Calculated properties

Calculations on TiTa2Mo3 [P4/mmm] with optPBE-vdW yield a density of states within about 0.2 eV of the Fermi level of 1.152 states/eV per atom. Calculations on the V 2p core level of vanadium dioxide(M2) [C2/m] (reference: vanadium, in space group 229) with DFT-r2SCAN yield a binding energy from the Fermi level of 513.07 eV, a binding energy shift of 0.97 eV, an initial state part of the shift of 1.78 eV and a screening part of the shift of -0.82 eV. With DFT-r2SCAN, we obtain for K2MgH4 [I4/mmm] a volume of 15.5 Å³/atom. As measured, it has a volume of 15.82 Å³/atom (diffraction). Calculations on BaMg₂Sn₂ [P4/nmm] with DFT-r2SCAN yield a plasma frequency of 3.11 eV, a rms Fermi velocity of 8.30 ×10⁵ m/s, a resistivity times mean free path of 50.4 ×10⁻¹⁶ Ω m², a lowest plasma frequency of 0.67 eV, a highest plasma frequency of 3.78 eV and a resistivity times mean free path along best axis of 34.7 ×10⁻¹⁶ Ω m². Calculations on CMoV [P3m1] with SOGGA11 yield an elastic constant C33 of 419.8 GPa, an elastic constant C44 of 100.3 GPa and a Poisson's ratio (Hill average) of 0.247. Calculations on V4AlSn [P4/mmm] with DFT-r2SCAN yield a plasma frequency of 2.06 eV, a rms Fermi velocity of 1.57 ×10⁵ m/s, a resistivity times mean free path of 20.3 ×10⁻¹⁶ Ω m², a lowest plasma frequency of 0.91 eV, a highest plasma frequency of 2.45 eV and a resistivity times mean free path along best axis of 14.6 ×10⁻¹⁶ Ω m². Calculations on Cs2RbVOF5 [I4mm] with r²SCAN+U shifted to the HSE06 gap yield a refractive index at 589 nm (across c) of 1.53 and a refractive index at 589 nm (along c) of 1.66. Calculations on Ag₂BeSiTe₄ [I4̄] with r²SCAN+rVV10 yield a bulk modulus of 53 GPa.